r2SCAN meta-GGA predicts that Ca4Ti3SnSi4O20 [P-1] has a V/N of 11.7 A^3/atom.
CHGNet 0.3.0 (machine-learned potential) gives CoGeO3 [Cmcm] (remark: not the ground state) a V/N of 9.8 A^3/atom. Experimentally, CoGeO3 (C2/c) has a volume of 11.11 Å³/atom (diffraction).
r2SCAN meta-GGA predicts that keithconnite (Pd20Te7) has a shear modulus G of 23.1 GPa, an E-modulus of 65.2 GPa, a Poisson's ratio σ of 0.41, a density of 10.8 g/cc, a K of 124 GPa and a universal anisotropy index A^U of 0.23.
DFT (PBEsol) gives MoIrSi [P-62m] a unit-cell parameter a of 6.169 Å, a lattice parameter c of 3.839 Å, a density of 12.45 g/cc and a nearest-neighbor distance averaged over all atoms of 2.415 Å.
r2SCAN and HSE06 gives AgPdF6 [Cc] a second-order elastic constant C11 of 58.3 GPa, a second-order elastic constant C12 of 28.4 GPa, a second-order elastic constant C13 of 36.7 GPa, a second-order elastic constant C22 of 58.9 GPa, a second-order elastic constant C23 of 37.3 GPa and a second-order elastic constant C33 of 77.7 GPa.
r2SCAN with spin–orbit coupling predicts that conduction-band electrons in LaPtSbO6 [P312] has a Seebeck coefficient at room temperature and a carrier concentration of 1e+18 cm⁻³ of -664 μV/K, a Seebeck coefficient at room temperature and a carrier concentration of 1e+19 cm⁻³ of -467 μV/K, a Seebeck coefficient at room temperature and a carrier concentration of 1e+20 cm⁻³ of -280 μV/K and a Seebeck coefficient at room temperature and a carrier concentration of 1e+21 cm⁻³ of -136 μV/K.
r2SCAN meta-GGA predicts that CuMn5Se8 [F-43m] has an orbital-resolved DOS at E_F for Cu 3d (eV⁻¹ per Cu atom) of 0.21, an orbital-resolved DOS at E_F for Mn 3d (eV⁻¹ per Mn atom) of 0.26 and an orbital-resolved DOS at E_F for Se 4p (eV⁻¹ per Se atom) of 0.44.
r2SCAN meta-GGA predicts that F_i migration in wurtzite beryllium monoxide (singly negative) has a (0 0 1) in-plane migration barrier of 0.53 eV and an E_m (3D, upper bound) of 1.15 eV.